First-principles data

## C7H4F2Se (space group P2_1/m, #11), at a pressure of 0.5 GPa
HSE06+D3 results
unit-cell parameter a: 4.074 angstrom
b: 12.62 angstrom
cell length c: 7.194 angstrom
theoretical density: 1.847 g cm⁻³
average nearest-neighbor distance ⟨d_NN⟩: 1.234 angstrom
minimum first-shell coordination distance d_min of Se: 1.815 angstrom

## B33 NiZr
B3LYP results
unit-cell parameter a: 3.279 angstrom
b: 10.143 angstrom
cell length c: 4.081 angstrom
measured: a = 3.268, c = 4.101 Å (on the paper's own axes)

## HfTi2SnS8 (space group P3m1), at 3 GPa
HSE06+D3 results
unit-cell parameter a: 3.479 angstrom
cell length c: 22.56 angstrom
theoretical density: 4.559 g cm⁻³
average nearest-neighbor distance ⟨d_NN⟩: 2.461 angstrom
minimum first-shell coordination distance d_min of Hf: 2.495 angstrom
longest Hf–X distance (X = first-shell neighbor): 2.497 angstrom

## CaAg2SnS4 (space group I-42m)
r²SCAN results
unit-cell parameter a: 6.158 angstrom
cell length c: 10.81 angstrom